DFT results

[PBEsol] Sr₂MoCdO₆ in Fm3̄m, fixed Sr₂UCdO₆ cell: effective mass of electrons = 1.86 m₀
[r2SCAN+U] Ba2CeCu4O8 in Cmmm: maximum on-site magnetic moment = 0.60 μB, volume magnetization μ_0M = 0.00 T, magnitude of the spin polarization at the Fermi level = 0.00 %, ferromagnetic stabilization energy relative to the lowest competing magnetic order = -104 meV per magnetic atom
[r2SCAN+rVV10] Tl2CaThSe4 in P2/m: average Bader volume per Tl atom = 31.5 Å³, average Bader volume per Ca atom = 14.1 Å³, average Bader volume per Th atom = 22.2 Å³, average Bader volume per Se atom = 35.5 Å³
[PBEsol] Zr₃TiSe₈ in Cmmm, uniaxial [010] strain of -1.5%: total energy per atom referenced to zero strain = 2.441 meV per atom, uniaxial normal stress (compression negative) = -2.012 GPa
[r2SCAN with HSE06 band edges] MgSiAsP in Cc, Al on Mg's site: E_c − ε(+1/0) = 0.04 eV
[HSE06] orthorhombic-II hafnium(IV) oxide, vanadium at the Hf position: ε(+1/0) − E_v = 1.01 eV, E_c − ε(+1/0) = 3.97 eV, ε(0/−1) − E_v = 1.87 eV, E_c − ε(0/−1) = 3.11 eV, ε(−1/−2) − E_v = 4.21 eV, E_c − ε(−1/−2) = 0.77 eV
[r2SCAN+U] Ag₂Co₂F₇ in I4₁/amd: second-order elastic constant C11 = 139 GPa, second-order elastic constant C12 = 69.7 GPa, second-order elastic constant C13 = 75.0 GPa, second-order elastic constant C33 = 124 GPa, second-order elastic constant C44 = 35.8 GPa, second-order elastic constant C66 = 23.3 GPa
[r2SCAN+rVV10] Ba₂MgAu₃Bi₄ in P4̄m2: Drude plasma frequency = 3.58 eV, √⟨v_F²⟩ = 9.61 ×10⁵ m/s, ρ_0 × λ = 40.6 ×10⁻¹⁶ Ω m², smallest principal plasma frequency = 0.72 eV, Drude plasma energy (maximum over directions) = 4.36 eV, product of resistivity and electron mean free path along the most favourable axis = 27.9 ×10⁻¹⁶ Ω m²
[r2SCAN+U] Mn₄SiO₇ in P6₃, at a temperature of 600 K: 50% quantile of the κ_L-weighted phonon frequency distribution = 67 cm-1, 90% quantile of the κ_L-weighted phonon frequency distribution = 261 cm-1
[r2SCAN shifted to the HSE06 gap] Ba₂Cu₂CmNbO₈ in P4/mmm: refractive index n (λ → ∞) = 2.40, ε_∞ = 5.77, real refractive index (589 nm) = 2.78, zero-frequency electronic birefringence Δn(0) = 0.339, Δn(589 nm) = 0.693, direct optical absorption onset E_onset at 1 μm⁻¹ = 2.02 eV
[r2SCAN+rVV10] MgAs2P2 in P41212, temperature: 300: maximum directional lattice thermal conductivity at 300 K from the Boltzmann transport equation with r2SCAN = 6.37 W/m-K, direction-averaged phonon thermal conductivity of the isotopically pure crystal at 300 K from the Boltzmann transport equation with r2SCAN = 6.37 W/m-K, Γ_4ph/Γ_total of heat-carrying phonons at 300 K (r2SCAN, BTE) = 4.1 %, Λ_50 at 300 K (phonon BTE, r2SCAN) = 95.6 nm, κ_L along a at 300 K (BTE, r2SCAN) = 6.37 W/m-K, κ_L along b at 300 K (r2SCAN, phonon BTE) = 6.37 W/m-K
[r²SCAN] Ni₆ZnAl₈(101̄1) slab in R3̄, top layer a half layer of Zn, then Ni: specific surface energy = 2.06 J/m2
[r2SCAN+rVV10] WSe₂ monolayer supported on Mo(100): W_ad (unrelaxed) = 1.496 J/m2, height of the monolayer above the substrate surface = 2.406 Å, WF of the contact = 3.918 eV, E_vac(with sheet) − E_vac(without sheet) = 0.185 eV
[r2SCAN+U] Ca2FeSbO6 in P21/c: rigidity modulus = 90.5 GPa, elastic modulus = 231 GPa, Poisson's ratio = 0.27, mass density = 5.03 g/cm³, bulk modulus B = 170 GPa, elastic anisotropy index Aᵁ = 0.05
[r2SCAN+rVV10] orthorhombic Cu₂SnTe₃(101)/cubic HfO₂(111) (remark: this method failed a lab check: work of separation): interface separation energy = 0.557 J/m2
[PBEsol] Zr3C2S in P63/mmc, neutral Zr vacancy (3-fold site), 48-atom cell, from the pure elements: formation energy E_f = 5.36 eV
[r2SCAN with HSE06 band edges] Ba₂LaNbO₆ in C2/m, O vacancy defect (v_O), 4i site at (0.27, 0, 0.2) (remark: further charges may be stable): ε(+2/+1) − E_v = 3.73 eV, E_c − ε(+2/+1) = 0.85 eV, ε(+1/0) − E_v = 4.34 eV, E_c − ε(+1/0) = 0.24 eV
[r²SCAN] Pd₄Cu₃Au in Pmma: Drude plasma frequency = 4.83 eV, √⟨v_F²⟩ = 4.95 ×10⁵ m/s, ρ_0 × λ = 12.3 ×10⁻¹⁶ Ω m², smallest principal plasma frequency = 4.27 eV, Drude plasma energy (maximum over directions) = 5.33 eV, product of resistivity and electron mean free path along the most favourable axis = 8.92 ×10⁻¹⁶ Ω m²
[r2SCAN + SOC] In₃SbS₆ in P2₁/m: undoped conductivity σ divided by scattering time τ at 900 K = 0.00015 ×10¹⁸ per Ω m s
[r²SCAN] CaRuSb₂ in P4/nmm: V/N = 24.4 A^3/atom
[r²SCAN] Gd₃Pt₂AuIn₃ in P6̄2m, fixed La₃Pt₂AuIn₃ cell: K_0 = 67 GPa
[r²SCAN] BaMg₃TiN₄ in Cm: V/N = 13.9 A^3/atom
[r²SCAN] ScV₀.₇₅As₀.₂₅O₄ in I4₁/amd, disordered solid solution: V/N = 11.7 A^3/atom
[r2SCAN+rVV10] CsTlTe in C2/m: convex hull distance ΔE_hull = 52 meV per atom, cohesive energy = 2.68 eV/atom, mass density = 5.57 g/cm³, ΔE_f with SOC = -0.783 eV/atom
[r2SCAN+rVV10] Sr₃Sb in Pnma: average Bader charge of Sr = 0.76 e, average Bader charge of Sb = -2.28 e
[r2SCAN+U] RbBe2MoF8 in R-3: 4p-projected electron count per Rb site in the occupied bands = 6.0, band center ε_4p − E_VBM of occupied Rb states = -8.12 eV, 4d-projected electron count per Mo site in the occupied bands = 3.8, band center ε_4d − E_VBM of occupied Mo states = -2.26 eV, 2p-projected electron count per F site in the occupied bands = 5.6, band center ε_2p − E_VBM of occupied F states = -4.02 eV
[G₀W₀@r2SCAN, plus r2SCAN's shift by spin-orbit coupling] Li2In2SiSe6 in Cc, on the r2SCAN+rVV10 structure: computed E_g = 2.97 eV [experiment: band gap 2.54 eV (powder)]
[r2SCAN+rVV10 and r2SCAN] ScSbS₃ in P2₁/m: mean energy of the longitudinal polar phonons = 37 meV
[HSE06] BiNbO4 in Pnna, (100) surface, ending in 2 O over NbO2, from the bulk band edges: surface ionization potential (IP) = 7.54 eV
[HSE06] YP₂O₇ in Pa3̄: largest sphere-integrated O moment magnitude = 0.14 μB
[r²SCAN] Mn₂₃C₆ in Fm3̄m: K_0 = 156 GPa
[BEEF-vdW] SnTiSSe₃ in P3m1: V/N = 26.0 A^3/atom